matlockite-type BaFBr (space group P4/nmm) by PBEsol -> lowest optical phonon frequency at Γ (imaginary shown as negative) 73.54 cm^-1, αV/3 (300 K) 22.28 ×10⁻⁶ K⁻¹, Grüneisen parameter at 300 K 1.781, molar heat capacity at constant pressure and 300 K 74.22 J/(mol K), absolute entropy at 298.15 K 118.50 J/(mol K)
tetragonal BeInAlTe4 (space group I-4) by PBEsol, harmonic -> PBEsol vibrational entropy S_vib at 298 K 265.3 J/(mol K), PBEsol frequency of the softest cell-doubling mode (negative values denote imaginary modes) 36 cm^-1, highest Γ-point phonon frequency without LO-TO splitting (PBEsol) 469 cm^-1, mean vibrational frequency calculated with the PBEsol functional 173 cm^-1, harmonic ZPVE at the GGA-PBEsol level 32.2 meV atom⁻¹, edge ratio ν_high/ν_low of the lowest-frequency vibrational band gap calculated with PBEsol (1 if no gap opens) 1.13
rhombohedral ordered GaP0.75As0.25 (space group R3m) by PBEsol -> lowest optical phonon frequency at Γ (imaginary shown as negative) 59.33 cm^-1, αV/3 (300 K) 5.473 ×10⁻⁶ K⁻¹, CTE perpendicular to c at 300 K 5.495 ×10⁻⁶ K⁻¹, linear thermal expansivity along c at 300 K 5.428 ×10⁻⁶ K⁻¹, Grüneisen parameter at 300 K 0.744, molar heat capacity at constant pressure and 300 K 44.58 J/(mol K)
cubic perovskite CsCaF3 (space group Pm-3m) by PBEsol, harmonic -> edge ratio ν_high/ν_low of the lowest-frequency vibrational band gap calculated with PBEsol (1 if no gap opens) 1.09, harmonic ZPVE at the GGA-PBEsol level 34.4 meV atom⁻¹, PBEsol vibrational entropy S_vib at 298 K 170.5 J/(mol K), ω_tilt of the octahedra (PBEsol, negative if imaginary) 69 cm^-1
tetragonal ordered In0.5Sc0.5N (space group P-4m2) by PET-OMAD-S (machine-learned potential) -> lowest optical phonon frequency at Γ (imaginary shown as negative) 154.8 cm^-1, αV/3 (300 K) 3.112 ×10⁻⁶ K⁻¹, Grüneisen parameter at 300 K 0.591, molar heat capacity at constant pressure and 300 K 38.56 J/(mol K), absolute entropy at 298.15 K 40.68 J/(mol K)
cubic LiAg2Al (space group Fm-3m) by PBEsol -> lowest optical phonon frequency at Γ (imaginary shown as negative) 106.6 cm^-1, αV/3 (300 K) 19.00 ×10⁻⁶ K⁻¹, Grüneisen parameter at 300 K 1.979, molar heat capacity at constant pressure and 300 K 94.68 J/(mol K), absolute entropy at 298.15 K 132.52 J/(mol K)
AgCu3S2 (space group P21) by a learned potential, quasi-harmonic to first order, at constant pressure, on a structure that the potential relaxed and DFT didn't -> MLIP-predicted specific heat at constant pressure at 300 K 143.4 J/(mol K)
Li3ZnAlS4 (space group P21) by r²SCAN, harmonic -> r2SCAN first phonon gap ω_top/ω_bottom (no gap = 1) 1.04, E_ZPE (r2SCAN) 48.0 meV atom⁻¹, phonon entropy at 298 K calculated with r2SCAN 224.1 J/(mol K)
tetragonal GaAl2As3 (space group I-4m2) by PBEsol -> lowest optical phonon frequency at Γ (imaginary shown as negative) 78.07 cm^-1, αV/3 (300 K) 4.642 ×10⁻⁶ K⁻¹, Grüneisen parameter at 300 K 0.605, molar heat capacity at constant pressure and 300 K 135.18 J/(mol K), absolute entropy at 298.15 K 177.12 J/(mol K)
cubic BAs by LDA -> αV/3 (300 K) 3.794 ×10⁻⁶ K⁻¹, Grüneisen parameter at 300 K 0.798, molar heat capacity at constant pressure and 300 K 34.02 J/(mol K), absolute entropy at 298.15 K 31.12 J/(mol K); vs measured: linear thermal expansion coefficient 4.2 10⁻⁶/K (298 K, X-ray diffraction), Grüneisen parameter 0.82 (cubic), heat capacity 34.98 J/(mol K) (300 K, handbook value), standard entropy 31.5 J/(mol K) (298 K)
rhombohedral Ti2VB6 (space group R-3m) by PET-OMAD-S (machine-learned potential) -> αV/3 (300 K) 5.140 ×10⁻⁶ K⁻¹, Grüneisen parameter at 300 K 1.256, molar heat capacity at constant pressure and 300 K 133.11 J/(mol K), absolute entropy at 298.15 K 85.221 J/(mol K)
orthorhombic KCo4(PO4)3 (space group Pnnm) by harmonic phonons (r²SCAN+U, with PBEsol+U's Born charges) -> r²SCAN+U mean phonon frequency ⟨ω⟩ 443 cm^-1, highest r2SCAN+U phonon frequency 1204 cm^-1, phonon zero-point energy EZP from r2SCAN with a Hubbard U correction 82.4 meV atom⁻¹, vibrational heat capacity Cv at 298 K from r2SCAN+U harmonic phonons 346 J/(mol K)
tetragonal CaWO4 (space group I4_1/amd) by PBEsol -> lowest optical phonon frequency at Γ (imaginary shown as negative) 68.21 cm^-1, αV/3 (300 K) 7.698 ×10⁻⁶ K⁻¹, Grüneisen parameter at 300 K 0.858, molar heat capacity at constant pressure and 300 K 115.62 J/(mol K), absolute entropy at 298.15 K 143.16 J/(mol K); vs measured: CaWO4 (I41/a): standard entropy 126.4 J/(mol K) (298.15 K, evaluated compilation); CaWO4 (scheelite, I41/a): linear thermal expansion coefficient 14.1 10⁻⁶/K (polycrystal, 298 to 1123 K, dilatometry); CaWO4 (tetragonal, I41/a): Grüneisen parameter 1.13 (295 K, Hill average of measured adiabatic single-crystal elastic constants), heat capacity 110 J/(mol K)
cubic Rh2BeGe (space group Fm-3m) by PBEsol, harmonic -> edge ratio ν_high/ν_low of the lowest-frequency vibrational band gap calculated with PBEsol (1 if no gap opens) 1.2, harmonic ZPVE at the GGA-PBEsol level 38.9 meV atom⁻¹, PBEsol vibrational entropy S_vib at 298 K 113.6 J/(mol K)
Ca3Ga3SnGe2H3 (space group R3) by PET-OMAD-S (machine-learned potential) -> αV/3 (300 K) 18.13 ×10⁻⁶ K⁻¹, Grüneisen parameter at 300 K 1.400, molar heat capacity at constant pressure and 300 K 243.0 J/(mol K), absolute entropy at 298.15 K 345.4 J/(mol K)
NaCaYF6 (space group P3) by PBEsol, harmonic -> edge ratio ν_high/ν_low of the lowest-frequency vibrational band gap calculated with PBEsol (1 if no gap opens) 1, harmonic ZPVE at the GGA-PBEsol level 47.2 meV atom⁻¹, PBEsol vibrational entropy S_vib at 298 K 211.5 J/(mol K)